[LDA] S2Se2SnV in Pm, ultrathin sheet, 2L: density of electronic states g(E) within roughly 0.2 eV on either side of the Fermi level = 0.507 states/eV per atom, DOS spin polarization near E_F = 27.46 %, maximum local spin moment = 0.620 Bohr magnetons
[PBE+D3(BJ)] alpha-Sn in Fd-3m, at 1.5 GPa: density of electronic states g(E) within roughly 0.2 eV on either side of the Fermi level = 0.048 states/eV per atom
[PBEsol] rock-salt ZrN in Fm-3m, +0.5% uniaxial strain along [110]: density of electronic states g(E) within roughly 0.2 eV on either side of the Fermi level = 0.327 states/eV per atom, mean carrier speed at the Fermi energy = 10.32 10⁵ m/s, intraband plasma frequency ω_p (isotropic average) = 8.888 eV, bulk resistivity × MFP, directional mean = 6.595 10⁻¹⁶ Ω m², elastic strain energy = 0.302 meV atom⁻¹, σ (uniaxial, tension positive) = 1.604 GPa [experiment: ZrN (Fm-3m): plasma energy = 7.66 eV (film, 295 K, Drude-Lorentz fit to published optical spectra)]
[optB88-vdW] tetragonal zirconium dihydride: density of electronic states g(E) within roughly 0.2 eV on either side of the Fermi level = 0.223 states/eV per atom, mean carrier speed at the Fermi energy = 4.156 10⁵ m/s, intraband plasma frequency ω_p (isotropic average) = 3.551 eV, unscreened plasma energy in the basal plane = 3.500 eV, c-axis Drude plasma frequency = 3.651 eV, bulk resistivity × MFP, directional mean = 19.76 10⁻¹⁶ Ω m²
[PBEsol] beryllium (Be) in P6_3/mmc, at 6 gigapascals: density of electronic states g(E) within roughly 0.2 eV on either side of the Fermi level = 0.057 states/eV per atom, VRH shear modulus G = 171.8 GPa, Young's modulus (Voigt–Reuss–Hill average) = 368.6 GPa, C11 = 354.9 GPa, C12 = 44.50 GPa, C13 = 17.65 GPa [experiment: Be (P63/mmc) at ambient pressure: shear modulus = 147 GPa (isotropic), C11 = 292 GPa (single crystal); Be (hcp, P63/mmc) at ambient pressure: Young's modulus = 303 GPa, C12 = 26.7 GPa (single crystal), C13 = 14 GPa (single crystal, 298 K)]
[r²SCAN] ε-hafnium dihydride in I4/mmm: density of electronic states g(E) within roughly 0.2 eV on either side of the Fermi level = 0.153 states/eV per atom, intraband plasma frequency ω_p (isotropic average) = 4.152 eV, unscreened plasma energy in the basal plane = 4.132 eV, c-axis Drude plasma frequency = 4.191 eV, bulk resistivity × MFP, directional mean = 19.09 10⁻¹⁶ Ω m², in-plane ρλ product = 19.46 10⁻¹⁶ Ω m²
[r²SCAN] hcp rhenium: density of electronic states g(E) within roughly 0.2 eV on either side of the Fermi level = 0.726 states/eV per atom, mean carrier speed at the Fermi energy = 5.225 10⁵ m/s
[PBEsol] anti-CdI2-type tantalum hemicarbide, +3% uniaxial deformation along [0001], cell otherwise fixed: density of electronic states g(E) within roughly 0.2 eV on either side of the Fermi level = 0.229 states/eV per atom, bulk resistivity × MFP, directional mean = 24.93 10⁻¹⁶ Ω m², in-plane ρλ product = 26.39 10⁻¹⁶ Ω m², product of resistivity and electron mean free path along the c direction = 22.45 10⁻¹⁶ Ω m², elastic strain energy = 18.73 meV atom⁻¹, σ (uniaxial, tension positive) = 14.03 GPa
[PBE] B2 AlIr in Pm-3m (remark: doubtful): density of electronic states g(E) within roughly 0.2 eV on either side of the Fermi level = 0.257 states/eV per atom
[r²SCAN] molybdenum (Mo) in Im-3m, applied [110]–[001] shear of +3%: density of electronic states g(E) within roughly 0.2 eV on either side of the Fermi level = 0.561 states/eV per atom, mean carrier speed at the Fermi energy = 8.436 10⁵ m/s, intraband plasma frequency ω_p (isotropic average) = 8.728 eV, bulk resistivity × MFP, directional mean = 6.156 10⁻¹⁶ Ω m², elastic strain energy = 4.852 meV atom⁻¹, τ_shear = 3.114 GPa [experiment: Mo (Im-3m): product of resistivity and mean free path = 6.2 10⁻¹⁶ Ω m² (film, 295 K, by Fuchs' model, Fuchs-Sondheimer fit of resistivity against thickness); unstrained Mo (Im-3m): plasma energy = 5.78 eV (from infrared Drude fit, optical)]
[MS2] AlB2-type titanium diboride in P6/mmm, at 7.5 gigapascals: density of electronic states g(E) within roughly 0.2 eV on either side of the Fermi level = 0.125 states/eV per atom
[PBE] diamond-cubic germanium: density of electronic states g(E) within roughly 0.2 eV on either side of the Fermi level = 0.026 states/eV per atom, VRH shear modulus G = 45.03 GPa, Young's modulus (Voigt–Reuss–Hill average) = 107.9 GPa, C11 = 104.3 GPa, C12 = 37.19 GPa, C44 = 54.86 GPa [experiment: shear modulus = 52 GPa (300 K, sqrt(C44(C11-C12)/2) from single-crystal constants), Young's modulus = 130 GPa, C11 = 128.9 GPa (single crystal, 300 K), C12 = 48.3 GPa (single crystal, 298 K, adiabatic), C44 = 67.1 GPa (at room temperature, by ultrasonic waves, on a single crystal)]
[PBE] GeSi3C3Sn in Cm: density of electronic states g(E) within roughly 0.2 eV on either side of the Fermi level = 0.063 states/eV per atom
[PBE] NbSi4W in P4/mmm: density of electronic states g(E) within roughly 0.2 eV on either side of the Fermi level = 0.244 states/eV per atom
[LDA] NbC in P63/mmc, on the lattice of NbN: density of electronic states g(E) within roughly 0.2 eV on either side of the Fermi level = 0.551 states/eV per atom
[PBEsol] rock-salt TiN in Fm-3m, (110) surface, 4.5 Å film: density of electronic states g(E) within roughly 0.2 eV on either side of the Fermi level = 0.545 states/eV per atom